| Compound | Space group | Case | Theory | Calculated energy gap [eV] | observed |
|---|---|---|---|---|---|
| Ca3F2Sn | Cmcm, #63 | - | DFT-HSE06 | 1.4 | - |
| CaY3 | P-6m2, #187 | - | DFT-PBEsol | 0.0 | - |
| AgHfSn2 | P4/mmm, #123 | - | r2SCAN+rVV10 | 0.0 | - |
| Al3Au4Mg2 | Cmce, #64 | - | DFT-r2SCAN | 0.0 | - |
| AcCsNb2O7 | P4/mmm, #123 | - | DFT-HSE06 | 3.2 | - |
| Rb2S6Sc2U | C2/m, #12 | - | DFT-HSE06 | 2.6 | - |
| AgInTe2 | I-42d | - | TASK | 1.0 | band gap = 0.96 eV |
| AcGaO3 | R-3c, #167 | - | GW (G₀W₀@r2SCAN) | 5.3 | - |
| Mg2S2SeZn | Cmc2_1, #36 | - | DFT-HSE06 | 3.8 | - |
| TiSiC2 | P-4m2 | - | N12-SX | 1.8 | - |
| BeO2Zn | I-42d, #122 | - | DFT-HSE06 | 4.6 | - |
| Br2HLa | P6_3/mmc, #194 | - | PBEsol+U+SOC | 3.5 | - |
| B18Na3Ti8 | P-6m2, #187 | - | r2SCAN+rVV10 | 0.0 | - |
| MgNa2Nb4O8 | P2/c, #13 | - | DFT-HSE06 | 2.1 | - |
| cubic antiperovskite OSiSr3 | - | - | DFT-HSE06 | 0.3 | OSiSr3 (Pnma): optical gap = 0.84 eV (from a Tauc plot for a direct gap, at room temperature, by diffuse reflectance, on a pressed powder) |
| AlIn4N5 | R3m, #160 | - | r2SCANh | 0.9 | - |
| Al4As2B3Ga3P8 | Cm, #8 | - | DFT-HSE06 | 1.3 | - |
| SiO2 | Ibam | at 6 GPa | r2SCAN+D3(BJ) | 5.9 | SiO2 (amorphous, fused silica) at ambient pressure: band gap = 9.0 eV (298 K) |
| MoPtSe6V | Cm, #8 | sheet, thickness of 2 layers | DFT-HSE06 | 0.0 | - |
| lithium oxide bromide antiperovskite | - | - | DFT-HSE06 | 5.9 | - |
| AlB2N3 | Imm2, #44 | P = 10 GPa | DD-r2SCANH | 5.2 | - |
| C6GeSi5 | P31m, #157 | fixed SnSi5C6 cell | GW (G₀W₀@r2SCAN) | 3.3 | - |
| calcium orthosilicate | P2_1/c, #14 | - | DFT-HSE06 | 6.5 | - |
| PaInBi2 | P4/mmm | - | r2SCAN+rVV10 | 0.0 | - |